According to r2SCAN+rVV10, amorphous (Nb<sub>2</sub>O<sub>5</sub>)<sub>0.058</sub>(TeO<sub>2</sub>)<sub>0.942</sub> (remark: a learned potential made the glass) has a Cahill-Pohl lower limit to the thermal conductivity at 300 K of 0.57 W/m·K, a Cahill–Pohl κ<sub>min</sub> in the high-temperature limit of 0.60 W/m·K, a longitudinal wave velocity of 3.17 km/s and a transverse elastic wave velocity of 1.79 km/s. At the r2SCAN meta-GGA level, Ni<sub>4</sub>Zn (space group I4/m) shows an unscreened Drude plasma energy of 5.69 eV, a lowest plasmon energy ħω_pl of 11.20 eV, a −ε′/ε″ (633 nm) of 0.60, a percentage of solar radiation absorbed by an opaque slab of 29 %, a visible transmittance T<sub>vis</sub> at a film thickness of 10 nm of 23 % and a hyperbolic window width of 0.00 eV. Experiment gives Mn3Fe2Ge3O12 (Ia-3d) a refractive index of 2.044 (at 589 nm). At the HSE06 hybrid DFT level, Mn3Fe2Ge3O12 (space group Ia-3d) shows an electronic dielectric constant of 4.09, an optical index n of 2.02, an optical birefringence of 0.000, a sub-gap reflectivity R of 0.114 and an electronic part of the polarisability (α<sub>el</sub>) of 26.8 Å³ per formula unit. According to r2SCAN meta-GGA, Pb<sub>2</sub>MgO<sub>5</sub> (space group Cmcm) has a ΔE(VB1–VB2) of 0.03 eV. As measured, CO2 (alpha-CO2 (cubic), Pa-3) has a highest zone-centre phonon of 2344 cm⁻¹ (film, 65 K, infrared transmission spectroscopy). According to r2SCAN+D3, CO2-III (space group Cmce) has a frequency of the most intense Raman mode above 50 cm⁻¹ of 123 cm-1, a scattering efficiency S of the strongest band at Raman shifts above 50 cm⁻¹ of 120.3 10⁻⁹ per cm and steradian, a combined scattering efficiency of all Raman peaks above 50 cm⁻¹ (longitudinal optical phonons omitted) of 251.7 10⁻⁹ per cm and steradian, an area fraction of the strongest peak in the Raman spectrum of 48 % and a highest zone-centre vibrational wavenumber excluding the longitudinal-optical (LO) shift of 2390 cm-1. At the r2SCAN+rVV10 level, ScSb<sub>5</sub>O<sub>9</sub> (space group Cm) shows a D<sub>calc</sub> of 5.78 g/cm³, an energy relative to the most stable decomposition products of 140 meV/atom and an E<sub>coh</sub> of 4.64 eV per atom. At the r2SCAN meta-GGA level, the ScZr<sub>3</sub>N(110) surface (space group Pm-3m) (a half-occupied layer of Zr termination above ScZrN) shows an E<sub>vac</sub> − E<sub>F</sub> of 3.3 eV. At the r2SCAN+rVV10 level, Li(100) (Im-3m)/SrNbO<sub>3</sub>(010) (Pnma) shows a work of interfacial separation of 1.27 J m⁻², a minimum interfacial distance of 1.92 angstrom and a contact potential difference Φ(Li) − Φ(SrNbO<sub>3</sub>) of 0.843 eV. According to PET-OMat-S (machine-learned potential), Rh<sub>5</sub>Cu<sub>2</sub> (space group Immm) (remark: without LO-TO splitting) has a highest Γ-point phonon frequency of 230 cm-1. According to r2SCAN+SOC, Ag<sub>5</sub>Sn (space group R32) has an atomic volume of 18 Å^3/atom. According to r2SCAN meta-GGA, a neutral O vacancy (V<sub>O</sub>) in Cu<sub>6</sub>InO<sub>8</sub>Cl (space group Fm-3m) (supercell size: 32 atoms) has an average outward displacement of the defect's nearest neighbors of -0.057 angstrom and a maximum displacement of a host atom from its unrelaxed position of 0.151 angstrom. At the B3LYP+SOC level, BeGaAlSe<sub>4</sub> (space group I-4) (biaxial ε<sub>∥</sub> = +0.8%, (001) plane) shows a lowest zone-centre optic mode frequency (negative when imaginary) of 98.13 cm-1. According to r2SCAN meta-GGA, PdAgAl2 (space group P4/mmm) has an average imaginary part of the interband relative permittivity (800–2500 nm) of 7.2. According to r2SCAN+rVV10, Pb<sub>2</sub>CuBr<sub>5</sub> (space group C2/c) has an atomic volume of 37 Å^3/atom. At the r2SCAN meta-GGA level, ScHfCo4 (space group F-43m) shows a reflectance at 450 nm of 58 %, a reflectance at 550 nm of 60 %, a reflectance at 633 nm of 63 % and a reflectance at 650 nm of 63 %. According to HSE06 hybrid DFT, the monoclinic InVO<sub>4</sub>(001) surface (space group C2/m) (2 O termination above In, from the bulk band edges) has a surface EA of 3.9 eV. According to r2SCAN meta-GGA, Bi(IO<sub>3</sub>)<sub>3</sub> (space group P2<sub>1</sub>/c) has a m<sub>e</sub>* along a of 0.45 m_0, an electron effective mass along the b axis of 1.2 m_0 and an effective electron mass along c* of 1.3 m_0. According to r2SCAN+rVV10, PdGa<sub>2</sub>I<sub>4</sub>Br<sub>2</sub>Cl<sub>2</sub> (space group C2/m) has an I NQCC (absolute value) of 998 MHz, a position of the highest-frequency peak in the iodine NQR spectrum of 295 MHz, a zz component of the Br electric-field-gradient tensor in its principal axis system of 41.6 ×10²¹ V/m², a η of the EFG at Br of 0.01, a Br NQCC (absolute value) of 310 MHz and a position of the highest-frequency peak in the bromine NQR spectrum of 155 MHz. According to r2SCAN meta-GGA, the Pr<sub>2</sub>Pt<sub>2</sub>In(211) surface (space group P4/mbm) has a surface energy per unit area of 1.0 J m⁻². At the r2SCAN+U level, BaCaCrF<sub>7</sub> (space group P2<sub>1</sub>/c) shows an E(VB) − E(VB−1) in the spin channel of the valence-band maximum of 0.00 eV and an absolute energy difference between the majority- and minority-spin VBMs of 1.60 eV. According to MACE-MPA-0 (machine-learned potential), CaPdAs<sub>2</sub>O<sub>6</sub> (space group R3) has an elastic modulus C<sub>44</sub> of 16.32 GPa, a Hill-averaged Poisson ratio of 0.348, an aggregate compressional wave velocity V<sub>P</sub> of 4.745 km/s, a transverse wave speed c<sub>T</sub> in a polycrystalline solid of 2.289 km/s and an elastic Debye temperature θ<sub>D</sub> of 305.4 K. At the r2SCAN meta-GGA level, Ni2IrSb (space group P4/mmm) shows a zz component of the Ni electric-field-gradient tensor in its principal axis system of -3.93 ×10²¹ V/m², a η of the EFG at Ni of 0.69, a Ni NQCC (absolute value) of 15.4 MHz, a position of the highest-frequency peak in the nickel NQR spectrum of 8.29 MHz, a zz component of the Sb electric-field-gradient tensor in its principal axis system of 4.28 ×10²¹ V/m² and a η of the EFG at Sb of 0.00. At the rev-vdW-DF2 level, Mg<sub>2</sub>AlGaS<sub>5</sub> (space group C2/m) shows an average electron effective mass of 0.29 m_0. At the r2SCAN meta-GGA level, Ti<sub>3</sub>O<sub>3</sub>N<sub>2</sub> (space group Cm) shows an elastic stiffness C11 of 326 GPa, an elastic stiffness C12 of 160 GPa, an elastic stiffness C13 of 95.1 GPa, an elastic stiffness C22 of 375 GPa, an elastic stiffness C23 of 146 GPa and an elastic stiffness C33 of 355 GPa. According to r2SCAN+rVV10, Si(NH3)2F4·2NH3 (space group Cmce) has a shear modulus of elasticity of 6.2 GPa, a Young's modulus of elasticity of 16.9 GPa, a Poisson's coefficient ν of 0.37, a D<sub>calc</sub> of 1.60 g/cm³, a bulk modulus under hydrostatic loading of 20.0 GPa and a universal anisotropy of 0.74. According to HSE06 hybrid DFT, Mo<sub>2</sub>SiO<sub>8</sub> (space group P2/c) has a theoretical min. direct gap of 4.19 eV, a D<sub>calc</sub> of 5.02 g/cm³ and an energy relative to the most stable decomposition products of 196 meV/atom. According to r2SCAN+rVV10, monolayer WSe2 on CuZn(110) has an interlayer distance of 2.683 angstrom, a WF of the contact of 4.802 eV and a shift of the vacuum level caused by the 2D overlayer of -0.650 eV. At the r2SCAN+rVV10 level, C26H42Cl4N4O (space group P1) shows a hole mass m<sub>h</sub> at 3° off the b-axis of 27 m_0. At the r2SCAN meta-GGA level, CaNp<sub>4</sub>O<sub>12</sub> (space group C2/m) shows an E above hull of 66 meV/atom, an E<sub>coh</sub> of 6.30 eV per atom, a D<sub>calc</sub> of 7.09 g/cm³ and a formation energy E<sub>f</sub> calculated with spin–orbit coupling (SOC) of -3.193 eV per atom. At the r2SCAN+rVV10 level, CsBaAsS<sub>4</sub> (space group Pnma) shows an average electron effective mass of 0.66 m_0. At the r2SCAN meta-GGA level, Y4Ta2Ga3C3 (space group C2/c) shows a number of 2p electrons per carbon atom in filled states of 3.3 and an occupied C 2p band centre relative to E<sub>F</sub> of -3.03 eV. At the r2SCAN meta-GGA level, Pd<sub>8</sub>In (space group I4/mmm) shows a shear modulus of elasticity of 48 GPa and a Young's modulus of elasticity of 133 GPa.